First-principles data

Calculations on FeNi3 in Pmmm with DFT-r2SCAN yield a resistivity times mean free path along worst axis of 10.7 ×10⁻¹⁶ Ω m² and a spin polarisation of current of 56 %.

Calculations on hole transport in CuNbO3 in P21/c with HSE06 + spin-orbit coupling yield a Seebeck coefficient at 900 K (doping 1e+18 per cm³) of 820 μV/K, a Seebeck coefficient at 900 K (doping 1e+19 per cm³) of 622 μV/K, a Seebeck coefficient at 900 K (doping 1e+20 per cm³) of 424 μV/K and a Seebeck coefficient at 900 K (doping 1e+21 per cm³) of 226 μV/K.

With DFT-r2SCAN, we obtain for ordered Ta0.5Nb2.5Fe in I4/mmm a density of states within about 0.2 eV of the Fermi level of 0.833 states/eV per atom, a spin polarisation near the Fermi level of 18.16 %, a shear modulus (Hill average) of 56.23 GPa, a Young's modulus (Hill average) of 152.2 GPa, an elastic constant C11 of 239.5 GPa and an elastic constant C12 of 148.2 GPa.

Calculations on B2 InY in Pm-3m with PET-MAD-S 1.6 (machine-learned potential) yield a volume of 26 Å³/atom. In the lab, InY (Pm-3m) shows a volume of 27.65 Å³/atom (diffraction).

Calculations on Ba2Sn3S8 in C2/m (at 600 kelvin) with r2SCAN+rVV10 yield a cubic forces at classical thermal displacements percent of harmonic of 27, a four phonon percent of heat carrying phonons scattering of 10 and a tunnelling percent of conductivity of 20.

With DFT-r2SCAN, we obtain for Tl2RuCl2Br4 in C2/m a magnetic moment of 0.2 μB/atom.

Calculations on Ti8Sn4ON3 in P-3m1 with DFT-r2SCAN yield a bulk modulus of 135 GPa.

With DFT-HSE06, we obtain for CrRh4 in I4/mmm a formation energy of 0.2 eV/atom.

With r2SCAN with HSE06 band edges, we obtain for interstitial Sr in NZP-type SrZr4(PO4)6 (remark: further charges may be stable) a zero phonon line (hole capture at charge +1) of 5.34 eV, a relaxation energy (hole capture at charge +1) of 0.59 eV, a mean phonon energy (hole capture at charge +1) of 99 meV, a lower bound on the Huang Rhys factor (hole capture at charge +1) of 6.0 and an emission peak if radiative (hole capture at charge +1) of 4.74 eV.

With DFT-r2SCAN, we obtain for Pm3MgAlS7 in P63 (remark: 4f levels left out) an energy above hull of 0.0 meV/atom and a density of 4.47 g/cm³.

Calculations on CaP7 in P21/c with DFT-r2SCAN yield a hole mass (at 5° from c) of 2.7 m_e and a hole mass (across that direction) of 0.96 m_e.

Calculations on PbSe2 in I4/mcm (+0.75% uniaxial deformation along [100]) with PET-OMAD-S (machine-learned potential) (remark: without LO-TO splitting) yield a highest zone-center phonon of 251 cm-1.

Calculations on TiW3B4 in Pmm2 with DFT-r2SCAN yield a plasma frequency of 5.33 eV, a rms Fermi velocity of 5.69 ×10⁵ m/s, a resistivity times mean free path of 10.9 ×10⁻¹⁶ Ω m², a lowest plasma frequency of 4.69 eV, a highest plasma frequency of 5.87 eV and a resistivity times mean free path along best axis of 9.47 ×10⁻¹⁶ Ω m².

With r2SCAN+U, we obtain for MnGaO3 in Cmcm an energy above hull of 47 meV/atom and a density of 5.46 g/cm³.

Calculations on Rb2CuTe2 in C2/m with r2SCAN+rVV10 yield a wavelength (dip in reflectance) of 620 nm and a reflectance (dip in reflectance) of 5 %.

Calculations on CsAsS2 in R-3m with vdW-DF-C09 yield an electron effective mass of 0.20 m_e.

Calculations on CaLaIr4As4 in P4/mmm (ε_biax = +4.5% in the (001) plane) with LAK (remark: doubtful) yield a density of states within about 0.2 eV of the Fermi level of 0.734 states/eV per atom.

Calculations on a neutral Ag antisite on the Cu site in AgCu2VSe4 in P-42m (32-atom cell, chemical potentials of the pure elements) with DFT-PBEsol yield a formation energy of 0.6 eV.

With r2SCAN+rVV10, we obtain for the (100) surface of LiSrBi in Pnma (ending in half a plane of Sr over Li, Bi, Bi, Li, 2 Sr and Li, from the bulk band edges) a surface electron affinity of 0.9 eV.

With DFT-HSE06, we obtain for Hg3TeSe2 in Cc a calculated band gap with spin-orbit coupling of 0.00 eV.

With HISS, we obtain for MoCoPt2 in Pmm2 (spins up-down-up-down) a density of states within about 0.4 eV of the Fermi level of 0.369 states/eV per atom and a largest spin moment on one atom of 2.487 μB.

Calculations on RuNbO4 in I41md with DFT-r2SCAN yield a sunlight absorbed by an opaque piece of 70 %, a daylight through a 10 nm film of 54 %, a width of hyperbolic range of 0.00 eV and a mean interband ε2 from 800 to 2500 nm of 7.6.

Calculations on Ca3Pd4Bi2As2 in P-3m1 with DFT-r2SCAN yield a colour CIELAB (L*) of 79, a colour CIELAB (a*) of -3, a colour CIELAB (b*) of 12 and a colour CIELAB (C*) of 13.

With DFT-r2SCAN, we obtain for Ba2PdO2F2 in I4/mmm a daylight through a 10 nm film of 92 %, a width of hyperbolic range of 0.66 eV and a mean interband ε2 from 800 to 2500 nm of 0.78.

With r2SCAN+rVV10, we obtain for AgIn5Se8 in P-42m a volume of 28 Å³/atom. When it is measured, the volume is 27.86 Å³/atom (diffraction).

With r2SCAN+U, we obtain for Mg2NiWO6 in R3 a mean phonon frequency (Mg) of 325 cm-1, a mean phonon frequency (Ni) of 213 cm-1, a mean phonon frequency (W) of 192 cm-1 and a mean phonon frequency (O) of 465 cm-1.

Calculations on BaZrO3(100)/VN(100) with r2SCAN+rVV10 (remark: carriers leaked into the film; this method missed its lab check) yield an electronic permittivity of the film along the normal of 4.53.

With OFR2, we obtain for Nb2AlC MAX phase in P63/mmc a volume of 14 Å³/atom.

With EAM (force field), we obtain for Ni2Co5Cu in Cmmm a lowest optical phonon at the zone centre (negative if imaginary) of 125.0 cm⁻¹.

Calculations on Sr3TiFe2O9 in P4/mmm (+0.8% uniaxial deformation along [110]) with PET-OMat-S (machine-learned potential) yield a volume of 12 Å³/atom.

Calculations on chalcopyrite CuGaS2 in I-42d (at 600 K) with DFT-r2SCAN yield a cubic forces at classical thermal displacements percent of harmonic of 29, a four phonon percent of heat carrying phonons scattering of 23 and a tunnelling percent of conductivity of 5.

Calculations on NbBe3 in R-3m with DFT-r2SCAN yield a formation energy of -0.3 eV/atom.